Calculated properties

Formula	Space group	Case	expt.	Functional	Remark	Result
Ru₂Al₃	I4/mmm	-2% [100] uniaxial strain	-	PBEsol+DMFT	-	electronic heat capacity coefficient γ 2.990 mJ/(mol K²)
Pb₂CuS₃	Immm	-	-	PBEsol+DMFT	-	electronic heat capacity coefficient γ 2.784 mJ/(mol K²)
enargite-type Cu₃SbS₄	-	-	Cu3SbS4 (I-42m): formation enthalpy = -248 kJ/mol (powder, 298 K, EMF); Cu3SbS4 (famatinite, I-42m): density = 4.687 g/cm³ (299 K, X-ray density)	r2SCAN	-	energy above hull 21 meV/atom; cohesive energy 3.56 eV/atom; states at Fermi level 0.03 per eV per atom; unenhanced Sommerfeld coefficient 0.64 mJ/(mol K²); density 4.73 g/cm³; formation energy with spin-orbit coupling -0.302 eV/atom
ZrTi2Al	Cmcm	-	-	r2SCAN	-	energy above hull 23 meV/atom; cohesive energy 4.94 eV/atom; states at Fermi level 0.44 per eV per atom; unenhanced Sommerfeld coefficient 4.16 mJ/(mol K²); density 4.88 g/cm³
ZrTiC	Pmmn	-	-	PBEsol+DMFT	-	electronic heat capacity coefficient γ 6.351 mJ/(mol K²)
Zr₃Co₂In₃	P6̄2m	-	-	PBEsol+DMFT	-	electronic heat capacity coefficient γ 11.240 mJ/(mol K²)
CsVS₂	C2/c	-	-	r2SCAN+rVV10	-	vibrational entropy (50 K) 25.6 J/(mol K); vibrational entropy (100 K) 58.4 J/(mol K); vibrational entropy (200 K) 106.8 J/(mol K); vibrational entropy (298 K) 140.4 J/(mol K); vibrational entropy (600 K) 206.0 J/(mol K); vibrational entropy (1000 K) 256.0 J/(mol K)
TaRh5Zn4	P4/mmm	-	-	r2SCAN	-	energy above hull 94 meV/atom; cohesive energy 4.61 eV/atom; states at Fermi level 0.39 per eV per atom; unenhanced Sommerfeld coefficient 9.1 mJ/(mol K²); density 11.41 g/cm³; formation energy with spin-orbit coupling -0.509 eV/atom
gurimite (Ba₃V₂O₈)	-	-	-	r2SCAN+rVV10, quasi-harmonic to first order, at constant pressure, with the electrons' part, if any	-	heat capacity at constant pressure at 300 K by r2SCAN 259 J/(mol K)
LaHfCuAs3	P21/m	-	-	r2SCAN	-	energy above hull 23 meV/atom; cohesive energy 4.82 eV/atom; states at Fermi level 0.38 per eV per atom; unenhanced Sommerfeld coefficient 5.34 mJ/(mol K²); density 7.44 g/cm³; formation energy with spin-orbit coupling -1.025 eV/atom
IrCu₇	Fm3̄m	-	-	r2SCAN	-	energy above hull 26 meV/atom; cohesive energy 4.27 eV/atom; states at Fermi level 0.43 per eV per atom; unenhanced Sommerfeld coefficient 8.16 mJ/(mol K²); density 11.11 g/cm³; formation energy with spin-orbit coupling 0.025 eV/atom
BaSrCo4P8	P4/mmm	at 12 GPa	-	PBEsol+DMFT	-	electronic heat capacity coefficient γ 21.38 mJ/(mol K²)
ScV₂Ru₃	P4/mmm	-	-	r2SCAN	-	energy above hull 15 meV/atom; cohesive energy 5.82 eV/atom; states at Fermi level 0.71 per eV per atom; unenhanced Sommerfeld coefficient 10.02 mJ/(mol K²); density 8.71 g/cm³
Zr₄SnC₂As	P6̄m2	-	-	r2SCAN	-	energy above hull 31 meV/atom; cohesive energy 6.53 eV/atom; states at Fermi level 0.25 per eV per atom; unenhanced Sommerfeld coefficient 4.72 mJ/(mol K²); density 6.99 g/cm³; formation energy with spin-orbit coupling -1.016 eV/atom
CuAl₂AsSe₂	I4̄m2	-	-	r2SCAN	-	volume at 300 K 22.22 Å³/atom; density at 300 K 4.36 g/cm³; static bulk modulus 73 GPa; bulk modulus at 0 K 72 GPa; bulk modulus at 300 K 71 GPa; heat capacity at constant pressure at 300 K 136.8 J/(mol K)
SrYZn₂Ga₂	P3̄m1	-	-	r2SCAN	-	energy above hull 0.0 meV/atom; cohesive energy 2.99 eV/atom; states at Fermi level 0.38 per eV per atom; unenhanced Sommerfeld coefficient 5.40 mJ/(mol K²); density 5.53 g/cm³
Ca₃CoC₄	C2/m	-	-	r2SCAN	-	energy above hull 93 meV/atom; cohesive energy 5.32 eV/atom; states at Fermi level 0.23 per eV per atom; unenhanced Sommerfeld coefficient 4.32 mJ/(mol K²); density 3.11 g/cm³
ScRhPt₂	C2/m	-	-	PBEsol+DMFT	-	electronic heat capacity coefficient γ 7.964 mJ/(mol K²)
Ti₃Ga₂Al	Cmmm	-	-	r2SCAN	-	energy above hull 6 meV/atom; cohesive energy 4.39 eV/atom; states at Fermi level 0.65 per eV per atom; unenhanced Sommerfeld coefficient 9.12 mJ/(mol K²); density 5.49 g/cm³
MgHgSe2	R3m	-	-	r2SCAN+rVV10	-	isochoric heat capacity (50 K) 40.8 J/(mol K); isochoric heat capacity (100 K) 68.4 J/(mol K); isochoric heat capacity (200 K) 88.8 J/(mol K); isochoric heat capacity (298 K) 94.4 J/(mol K); isochoric heat capacity (600 K) 98.4 J/(mol K); isochoric heat capacity (1000 K) 99.2 J/(mol K)
Zr₅Co₂Bi₂	Cmce	-	-	r2SCAN	-	energy above hull 71 meV/atom; cohesive energy 5.05 eV/atom; states at Fermi level 0.72 per eV per atom; unenhanced Sommerfeld coefficient 15.21 mJ/(mol K²); density 8.41 g/cm³; formation energy with spin-orbit coupling -0.323 eV/atom
Y3Rh2In3	P-62m	-	-	r2SCAN	-	energy above hull 42 meV/atom; cohesive energy 4.57 eV/atom; states at Fermi level 0.55 per eV per atom; unenhanced Sommerfeld coefficient 10.40 mJ/(mol K²); density 7.45 g/cm³
Co₃Ni₂	P4/mmm	-	-	PBEsol+DMFT	-	electronic heat capacity coefficient γ 96.00 mJ/(mol K²)
cubic perovskite CsMgCl₃	-	-	-	PBEsol	-	lowest optical phonon at the zone centre (negative if imaginary) 81.11 cm⁻¹; mean electronic relative permittivity 3.097; mean linear thermal expansion coefficient at 300 K 26.09 10⁻⁶/K; mean Grüneisen parameter at 300 K 1.792; heat capacity at constant pressure at 300 K 123.95 J/(mol K); entropy at 298.15 K 192.90 J/(mol K)
KCeCoS₃	Cmcm	-	-	r2SCAN	-	energy above hull 32 meV/atom; cohesive energy 4.65 eV/atom; states at Fermi level 0.38 per eV per atom; unenhanced Sommerfeld coefficient 5.34 mJ/(mol K²); density 3.67 g/cm³
K2Te5	C2/m	-	-	PET-OMAD-S (machine-learned potential)	-	lowest optical phonon at the zone centre (negative if imaginary) 51.92 cm⁻¹; mean linear thermal expansion coefficient at 300 K 20.28 10⁻⁶/K; mean Grüneisen parameter at 300 K 1.001; heat capacity at constant pressure at 300 K 175.14 J/(mol K); entropy at 298.15 K 350.42 J/(mol K)
HfTi₂Ni₂Pd₂As₄	Pm	-	-	r2SCAN	-	energy above hull 44 meV/atom; cohesive energy 4.81 eV/atom; states at Fermi level 0.16 per eV per atom; unenhanced Sommerfeld coefficient 4.2 mJ/(mol K²); density 8.44 g/cm³; formation energy with spin-orbit coupling -0.747 eV/atom
kosnarite (KZr₂(PO₄)₃)	-	-	-	r2SCAN	-	vibrational entropy (50 K) 32 J/(mol K); vibrational entropy (100 K) 99 J/(mol K); vibrational entropy (200 K) 230 J/(mol K); vibrational entropy (298 K) 337 J/(mol K); vibrational entropy (600 K) 581 J/(mol K); vibrational entropy (1000 K) 790 J/(mol K)
a-Ni–Al–Ta (63 at.% Ni, 29 at.% Al and 8 at.% Ta)	-	-	-	r2SCAN	a learned potential made the glass; some cells are partly ordered	vibrational entropy at 300 K 3.44 k_B per atom; zero-point energy 39.9 meV/atom
LaYCu₂Bi₄	P4mm	-	-	r2SCAN+rVV10	-	energy above hull 48 meV/atom; cohesive energy 3.95 eV/atom; states at Fermi level 0.28 per eV per atom; unenhanced Sommerfeld coefficient 5.28 mJ/(mol K²); density 9.76 g/cm³; formation energy with spin-orbit coupling -0.550 eV/atom
Sc₂TiAuC	P4/mmm	under an applied pressure of 4 GPa	-	PBEsol+DMFT	-	electronic heat capacity coefficient γ 7.785 mJ/(mol K²)
TiW₂Ru₅B₂	P4/mbm	-	-	r2SCAN	-	energy above hull 8 meV/atom; cohesive energy 6.81 eV/atom; states at Fermi level 0.34 per eV per atom; unenhanced Sommerfeld coefficient 8.0 mJ/(mol K²); density 12.45 g/cm³; formation energy with spin-orbit coupling -0.355 eV/atom